[measured] CoPtF6 (LiSbF6 type, R-3, hexagonal axes, 24 atoms per cell, powder): cell volume = 299.2 Å³, or 12.47 Å³ per atom
[measured] LiCl (rock-salt, Fm-3m, Z = 4, 323 K, salt in PDMS foam, dry N2, partly dehydrated, in situ XRD): cell volume = 135.8 Å³, or 16.97 Å³ per atom
[measured] YMnO3 (hexagonal, P63cm, Z = 6): cell volume = 371.7 Å³, or 12.39 Å³ per atom
[measured] Sr3Ag2 (R-3, hexagonal axes, 45 atoms per cell, diffraction): cell volume = 1599 Å³, or 35.54 Å³ per atom
[measured] KCoO2 (tetragonal, P4/nmm, Z = 2, powder diffraction): cell volume = 114.8 Å³, or 14.35 Å³ per atom
[measured] NpAsTe (ZrSiS type, P4/nmm, 6 atoms per cell): cell volume = 160.7 Å³, or 26.79 Å³ per atom
[measured] Cu3N (D0_9, Pm-3m, Z = 1): cell volume = 55.31 Å³, or 13.83 Å³ per atom
[measured] CuRh2S4 (Fd-3m, 56 atoms per cell, diffraction): cell volume = 938.6 Å³, or 16.76 Å³ per atom
[measured] FeGe (B35 (CoSn-type) kagome, above CDW transition, P6/mmm, Z = 3, single crystal, 150 K, synchrotron single-crystal XRD): cell volume = 87.06 Å³, or 14.51 Å³ per atom
[measured] ZnGa2O4 (cubic normal spinel, Fd-3m, 56 atoms per cell): cell volume = 578.8 Å³, or 10.34 Å³ per atom
[measured] CuS2 (Pa-3, 12 atoms per cell, diffraction): cell volume = 194 Å³, or 16.17 Å³ per atom
[measured] KMnO4 (Pnma, Z = 4, diffraction): cell volume = 388.8 Å³, or 16.20 Å³ per atom
[measured] MgH16C6O8 (P21/c, Z = 2, 293 K, diffraction): cell volume = 549.7 Å³, or 8.87 Å³ per atom
[measured] HgSe (zincblende, F-43m, 8 atoms per cell, 293 K): cell volume = 225.3 Å³, or 28.16 Å³ per atom
[measured] Ba6Nd2Ti4O17 (12H, P63/mmc, Z = 2): cell volume = 930.9 Å³, or 16.05 Å³ per atom
[measured] Sr2TiO4 (K2NiF4 type, I4/mmm, 14 atoms per cell, X-ray diffraction): cell volume = 189.7 Å³, or 13.55 Å³ per atom
[measured] GeN2 (Pa-3, Z = 4): cell volume = 101.8 Å³, or 8.49 Å³ per atom
[measured] Ga2Te5 (I4/m, 14 atoms per cell, X-ray diffraction): cell volume = 428.8 Å³, or 30.63 Å³ per atom
[measured] Rb2O (cubic, Fm-3m, Z = 4): cell volume = 306.5 Å³, or 25.54 Å³ per atom
[measured] FePO4 (rodolicoite, P3121, 18 atoms per cell): cell volume = 247.5 Å³, or 13.75 Å³ per atom
[measured] Cs2LiYBr6 (elpasolite (cubic K2NaAlF6 type), Fm-3m, Z = 4, powder X-ray diffraction): cell volume = 1348 Å³, or 33.70 Å³ per atom
[measured] Na2SO4 (Fddd, Z = 8, diffraction): cell volume = 701 Å³, or 12.52 Å³ per atom
[measured] Co (fcc, Fm-3m, 4 atoms per cell, 298 K): cell volume = 44.74 Å³, or 11.18 Å³ per atom
[measured] DyRh4B4 (P42/nmc, Z = 2, common stable polymorph, not superconducting): cell volume = 207.9 Å³, or 11.55 Å³ per atom
[measured] Cu2O (Pn-3m, 6 atoms per cell, 295 K, synchrotron X-ray diffraction): cell volume = 77.8 Å³, or 12.97 Å³ per atom
[measured] Na2Er2B2TeO10 (P21/c, Z = 2, 293 K, diffraction): cell volume = 405.8 Å³, or 11.94 Å³ per atom
[measured] SiNi (Pnma, Z = 4, diffraction): cell volume = 96.79 Å³, or 12.10 Å³ per atom
[measured] CsBaCr3F12 (C2/c, 136 atoms per cell, diffraction): cell volume = 2110 Å³, or 15.51 Å³ per atom
[measured] CuC3N7H2 (P21/c, 52 atoms per cell, 296 K, diffraction): cell volume = 544.6 Å³, or 10.47 Å³ per atom
[measured] GdBi (NaCl type, Fm-3m, 8 atoms per cell): cell volume = 251.3 Å³, or 31.42 Å³ per atom
[measured] CeI4O12 (P42/n, 34 atoms per cell, diffraction): cell volume = 521.4 Å³, or 15.34 Å³ per atom
[measured] KNdPdO3 (C2/m, Z = 4, 294 K, diffraction): cell volume = 370.9 Å³, or 15.45 Å³ per atom